Simulation summary

HISS gives rhombohedral TaBiBa<sub>2</sub>O<sub>6</sub> (-1% (10-10) biaxial strain) (remark: doubtful: the cells may differ in a second way, such as a distortion that only some of them made, so their differences needn't come from the stated change) a calculated smallest valence-to-conduction band gap at the same k-point of 3.990 eV. In the lab, TaBiBa2O6 (R-3) shows a band gap of 3.2 eV (film, 40 nm, optical absorption).
GW (G0W0 from r²SCAN) predicts that ZnCdMg<sub>2</sub>O<sub>4</sub> (space group Pmmm) has a calculated smallest valence-to-conduction band gap at the same k-point of 2.879 eV.
r²SCAN+D3(BJ) gives GaIn<sub>3</sub>Se<sub>3</sub>S (space group R3m) a calculated smallest valence-to-conduction band gap at the same k-point of 0.911 eV.
HSE06 hybrid DFT gives GaTlF<sub>6</sub> (space group R-3) (-1.5% (0001) biaxial strain) a calculated smallest valence-to-conduction band gap at the same k-point of 4.992 eV, a strain-induced change in total energy of 1.070 meV/atom and a direction-averaged in-plane stress σ<sub>ip</sub> (positive for tension) of -0.382 GPa.